DFT results

## C18H15AgN4O4 in P-1
r²SCAN+rVV10 results
energy above hull: 202 meV/atom
cohesive energy: 5.15 eV/atom
density: 1.90 g/cm³

## SrMg3Pd2 in P6/mmm
r2SCAN results
interband ε2 (0.5 eV): 46
interband ε2 (0.75 eV): 51
interband ε2 (1 eV): 31
interband ε2 (1.25 eV): 20
interband ε2 (1.5 eV): 12
interband ε2 (2 eV): 5.9

## Sn3As2Te6 in R-3m
r²SCAN+rVV10 results
shear modulus: 26.9 GPa
Young's modulus: 66.4 GPa
Poisson ratio: 0.23
density: 6.44 g/cm³
hydrostatic bulk modulus: 39.6 GPa
universal anisotropy index: 2.2

## EuIrGe3 in I4mm
r2SCAN results
shear modulus: 48.0 GPa
Young's modulus: 124 GPa
Poisson ratio: 0.30
density: 9.48 g/cm³
hydrostatic bulk modulus: 102 GPa
universal anisotropy index: 0.10
lab value: bulk modulus = 100 GPa (powder, 295 K, synchrotron XRD to 38 GPa in neon)

## TiNbRu2 in P4/mmm
PBEsol results
magnetic moment: 0.00 μB/atom

## SrHg5P4 in P-3m1
MACE-MPA-0 (machine-learned potential) results
volume: 24.6 Å³/atom

## Cu3PdO4 in Cmmm
r²SCAN+U results
density: 6.67 g/cm³
energy above competing phases: 10 meV/atom

## Ta6GaSb in Pm-3
r2SCAN results
reflectance (450 nm): 52 %
reflectance (550 nm): 55 %
reflectance (633 nm): 57 %
reflectance (650 nm): 57 %